Reported measurements

## ZnB4O7 (Cmcm, Z = 4)
Experimental results
cell volume: 364 Å³

## C7H10O5 (P21, 44 atoms per cell, 293 K, diffraction)
Experimental results
cell volume: 380 Å³

## CdBi2O6 (P321, 27 atoms per cell, diffraction)
Experimental results
cell volume: 376 Å³

## Gd2CoAl4Si2 (I4/mmm, Z = 2, 295 K, powder X-ray diffraction)
Experimental results
cell volume: 328 Å³

## KTb2CuS4 (Cmcm, Z = 4, 153 K, X-ray diffraction)
Experimental results
cell volume: 730 Å³

## Al2Ca (C15, Fd-3m, 24 atoms per cell)
Experimental results
cell volume: 512 Å³

## Na3ScBr6 (P-31c, 20 atoms per cell, diffraction)
Experimental results
cell volume: 596 Å³

## Sb (trigonal, hexagonal axes, R-3m, hexagonal axes, 6 atoms per cell)
Experimental results
cell volume: 180 Å³

## NdN (NaCl type, Fm-3m, 8 atoms per cell)
Experimental results
cell volume: 137 Å³

## YTl3 (Pm-3m, Z = 1, experimental value quoted from Havinga et al. 1970)
Experimental results
cell volume: 102 Å³

## Cs2MnNiF6 (alloy, R-3m, hexagonal axes, Z = 6, diffraction)
Experimental results
cell volume: 1000 Å³

## Cu8Ge5C4S16N8 (P42/mmc, 82 atoms per cell, 273 K, diffraction)
Experimental results
cell volume: 2350 Å³

## CeRhAs (Pnma, 12 atoms per cell)
Experimental results
cell volume: 239 Å³

## Rb2Ga2P2S9 (Pmn21, 30 atoms per cell, 293 K, diffraction)
Experimental results
cell volume: 818 Å³

## Li3Sb (Na3As type, P63/mmc, Z = 2)
Experimental results
cell volume: 159 Å³

## OsS2 (pyrite type (C2), Pa-3, Z = 4)
Experimental results
cell volume: 180 Å³

## Ba2TiSi2O8 (P4bm, Z = 2, diffraction)
Experimental results
cell volume: 379 Å³

## KInS2 (C2/c, Z = 16, diffraction)
Experimental results
cell volume: 1790 Å³

## BaNaScSi2O7 (P21/m, Z = 2, diffraction)
Experimental results
cell volume: 320 Å³

## GaAs (zinc blende, F-43m, Z = 4)
Experimental results
cell volume: 178 Å³